Crystal; Space group; Case; Theory; Remark; Result; measured
B33 TiNi; Cmcm; dilute-limit Ir incorporation; r2SCAN meta-GGA; it replaces Ni; "heat of solution at saturation 0.29 eV; change of volume 4.6 Å³ per solute atom"; -
La5BiSb4; R-3m; -; r²SCAN+rVV10; -; volume 35 Å³ per atom; -
La2MgMnO6; R-3; -; r²SCAN+U; -; "vibrational free energy (50 K) 64 meV/atom; vibrational free energy (100 K) 62 meV/atom; vibrational free energy (200 K) 52 meV/atom; vibrational free energy (298 K) 35 meV/atom; vibrational free energy (600 K) -53 meV/atom; vibrational free energy (1000 K) -227 meV/atom"; -
TaPd5P; P4/mmm; -; r2SCAN meta-GGA; -; "wavelength (dip in reflectance) 440 nm; reflectance (dip in reflectance) 48 %"; -
FeCo4; P-3m1; (10-11) surface, 8.5 Å film; DFT (PBEsol); -; "mean distance to the nearest neighbour 2.392 Å; distance between the film's outermost nuclei 7.742 Å; shortest distance between two atoms 2.329 Å"; -
ordered Ba0.25Sr0.5Ca0.25; P2/m; -; r2SCAN meta-GGA; -; "nearest neighbours (Sr–Sr) 4.07 Å; nearest neighbours (Sr–Ca) 4.10 Å; nearest neighbours (Ba–Ba) 4.16 Å"; -
Y2BiF11; Ibam; -; r2SCAN meta-GGA; -; "electron density of states mass 1.2 m_e; effective density of conduction states at 300 K 3.2e+19 per cm³; distance to the next conduction band 0.05 eV; hole mass 27 m_e; hole density of states mass 19 m_e; effective density of valence states at 300 K 2.1e+21 per cm³"; -
K2NaAlO3; Cmme; -; r2SCAN meta-GGA; -; "electron density of states mass 0.44 m_e; effective density of conduction states at 300 K 7.3e+18 per cm³; distance to the next conduction band 1.85 eV; hole mass 3.5 m_e; hole density of states mass 3.3 m_e; effective density of valence states at 300 K 1.5e+20 per cm³"; -
Y2ZrN2S2; Pnma; -; r²SCAN+rVV10; -; calculated band gap 2.3 eV; -
HfTiCSe; P-6m2; -; r2SCAN meta-GGA; -; "permittivity at 633 nm (ε1) 0.14; permittivity at 633 nm (ε2) 10"; -
Sc6CSe3S2; C2/m; -; r2SCAN meta-GGA; -; "permittivity at 633 nm (ε1) 1.0; permittivity at 633 nm (ε2) 5.4"; -
gray As; -; -; OFR2; -; "isotropic shear modulus 36.3 GPa; isotropic Young's modulus 87.5 GPa; isotropic Poisson's ratio 0.206; elastic constant C11 140 GPa; elastic constant C12 40.0 GPa; elastic constant C13 27.9 GPa"; Young's modulus = 75.8 GPa, C11 = 123.6 GPa (295 K, quoted from Pace et al.), C12 = 19.7 GPa (α-As), C13 = 62.3 GPa (α-As)
RbPt2Se3; R-3m; electrons as charge carriers; HSE06 with spin–orbit coupling; -; "Seebeck coefficient at 900 K (doping 1e+18 per cm³) -625 μV/K; Seebeck coefficient at 900 K (doping 1e+19 per cm³) -427 μV/K; Seebeck coefficient at 900 K (doping 1e+20 per cm³) -236 μV/K; Seebeck coefficient at 900 K (doping 1e+21 per cm³) -79 μV/K"; -
Ru2As3; C2/m; -; r2SCAN meta-GGA; -; nearest neighbours (Ru–As) 2.41 Å; -
LiTl2RuCl6; P-3m1; -; r²SCAN+rVV10; -; "field gradient Vzz (Ru) 16.4 ×10²¹ V/m²; field gradient's asymmetry (Ru) 0.93; quadrupole coupling size (Ru) 182 MHz; highest NQR line (Ru) 48.7 MHz; field gradient Vzz (Cl) 13.5 ×10²¹ V/m²; field gradient's asymmetry (Cl) 0.26"; -
SrRh2B2; I4/mmm; -; r2SCAN meta-GGA; -; "absorption of a small sphere in water (400 to 700 nm) 17 μm²/μm³; absorption of a small sphere in water (700 to 1350 nm) 9.7 μm²/μm³"; -
RbPbAt3; R3c; -; r²SCAN with spin-orbit coupling; -; "spin splitting at the valence edge in r2SCAN 71 meV; linear coefficient of the valence edge's spin splitting in r2SCAN 1.37 eV Å; share of Rashba's pattern in the valence edge's spins in r2SCAN 100 %; share of the valence edge's spins on one axis in r2SCAN 50 %; overall share of the valence edge's spins on one axis in r2SCAN 50 %"; -
VAu5As; P4/mmm; on the lattice of VPd5As; DFT (PBEsol); -; "density of states within about 0.2 eV of the Fermi level 0.714 states/eV per atom; spin polarisation near the Fermi level 36.44 %; largest spin moment on one atom 2.042 μB; magnetocrystalline anisotropy per volume (positive for an easy axis) 2.911 MJ/m³; orbital moment of the most magnetic element 0.060 μB"; -
(1 0 0)-oriented Y4N2Te3 surface; P21/c; Te termination above Te and Y, from the bulk band edges; HSE06 hybrid DFT; -; surface ionization energy 5.3 eV; -
CeCo3B2; P6/mmm; -; vdW-DF3-opt2; -; "longitudinal speed of sound 6.70 km/s; transverse speed of sound 3.68 km/s; Debye temperature 551 K"; Debye temperature = 278 K (calorimetric, specific heat)
Ti6PtNiSi8; Pm; neutral missing titanium atom (site 6 of 6), 32-atom cell, from the pure elements; PET-OMat-S (machine-learned potential); -; defect formation energy 1.9 eV; -
V; Im-3m; (110) surface, ending in V over V; r2SCAN meta-GGA; -; work function 4.9 eV; V (Im-3m): work function = 4.3 eV
Y2Zn3Sn3; Pmmm; -; r2SCAN meta-GGA; -; "interband ε2 (0.5 eV) 103; interband ε2 (0.75 eV) 44; interband ε2 (1 eV) 34; interband ε2 (1.25 eV) 29; interband ε2 (1.5 eV) 35; interband ε2 (2 eV) 26"; -
SmRhSn; P-62m; -; r2SCAN meta-GGA; -; "unscreened plasma energy of free electrons 3.31 eV; least unscreened plasma energy over polarisations 2.73 eV; lowest plasmon 14.54 eV; sunlight absorbed by an opaque piece 49 %; daylight through a 10 nm film 21 %; width of hyperbolic range 0.00 eV"; -